DFT results

Within DFT-r2SCAN, Sr4Zn3Ge (space group C2/m) (spin-orbit: if heavy) is found to have an electrical resistivity due to phonon scattering at room temperature in the direction of highest conductivity (r²SCAN plus any spin-orbit coupling correction) of 36.25 uOhm cm, a resistivity along the most resistive direction divided by that along the least resistive (r²SCAN, any spin-orbit correction included) of 4.00, a Ziman resistivity ρe-ph at T = 77 K (r²SCAN plus SOC correction, if any) of 12.56 uOhm cm, a r2SCAN phonon-limited temperature coefficient of resistivity α at room temperature with any correction for spin-orbit coupling of 0.344 % per K, an electron transport relaxation time τtr at room temperature (Drude model, r2SCAN, incl. any SOC correction) of 13.8 fs and a plasma energy ħω_p calculated with r2SCAN, including any SOC shift of 2.42 eV. Within r2SCAN+rVV10, BaMnSi (space group P4/nmm) is found to have a mean net atomic charge of Ba from Bader analysis of 1.10 e, a mean net atomic charge of Mn from Bader analysis of 0.47 e and a mean net atomic charge of Si from Bader analysis of -1.56 e. Within PBEsol + SOC, half-Heusler ZrNiBi is found to have a SC gap of 0.31 meV, a relative spread of the superconducting gap of 38 %, a London magnetic penetration depth of 62 nm, a superconducting coherence length of 180 nm, a Sommerfeld constant γ including the electron-phonon factor (1 + λ) of 7.4 mJ/(K² mol of formula units) and a DOS at EF summed over both spin channels of 0.65 per eV per atom. Within DFT-r2SCAN, LaAuSi (space group P-6m2) is found to have a real part of the dielectric constant at a wavelength of 633 nm of 2.1 and an imaginary part of the dielectric function at 633 nm of 8.9. TcRu3 (space group P63/mmc) was studied in DFT-r2SCAN, where its ε2 at 3 eV excluding the intraband (Drude) term equals 37 and its ε2 at 5 eV excluding the intraband (Drude) term equals 9.7. Within DFT-r2SCAN, Zr6PtSe2 (space group P-62m) is found to have an ε2 at 0.5 eV excluding the intraband (Drude) term of 62, an ε2 at 0.75 eV excluding the intraband (Drude) term of 65, an ε2 at 1 eV excluding the intraband (Drude) term of 43, an ε2 at 1.25 eV excluding the intraband (Drude) term of 34, an ε2 at 1.5 eV excluding the intraband (Drude) term of 37 and an ε2 at 2 eV excluding the intraband (Drude) term of 25. the barium stannate/barium zirconate heterojunction, strained to BaZrO3 (001) was studied in a dielectric-dependent hybrid + SOC (remark: this method failed a lab check: barrier for electrons), where its conduction band discontinuity ΔEc (positive if higher in BaZrO3) equals 2.613 eV. perovskite praseodymium scandium oxide was studied in DFT-HSE06 (remark: 4f levels left out), where its theoretical band gap Eg equals 6.10 eV. In experiments on it, the band gap is 4.74 eV. a cubic strontium oxide (100)/orthorhombic scandium aluminate (001) stack was studied in r2SCAN+rVV10 with HSE06 band edges, where its valence band discontinuity ΔEv (positive if higher in SrO) equals 0.820 eV and its conduction band discontinuity ΔEc (positive if higher in SrO) equals -0.941 eV. HgCd2 (space group I4/mmm) was studied in DFT-r2SCAN, where its mean net atomic charge of Hg from Bader analysis equals -0.43 e and its mean net atomic charge of Cd from Bader analysis equals 0.21 e. K2ThSb2 (space group P-3m1) was studied in DFT-PBEsol, where its formation enthalpy equals -0.53 eV atom⁻¹. rock-salt burnt lime (space group Fm-3m) was studied in DFT-HSE06, where its theoretical band gap Eg equals 5.31 eV. In the lab, it shows a band gap of 7.0 eV.